First-principles data

almandine (Al2Fe3Si3O12); HSE06+D3 (remark: D3 may have made this false); spin magnetic moment of Fe: 3.57 μ_B
brunogeierite (Fe2GeO4); BEEF-vdW; spin magnetic moment of Fe: 3.45 μ_B [observed: ordered moment = 4.05 μB (for Fe, the largest amplitude of a modulated moment, at 1.8 K, by neutron diffraction, on a powder)]
perovskite FeErO3; hybrid DFT (HSE06) (remark: 4f moments left out); spin magnetic moment of Fe: 3.98 μ_B [observed: ordered moment = 4.6 μB (orthorhombic perovskite, for Fe, neutron diffraction)]
pyrite FeS2 in Pa-3; RPBE; spin magnetic moment of Fe: 0.00 μ_B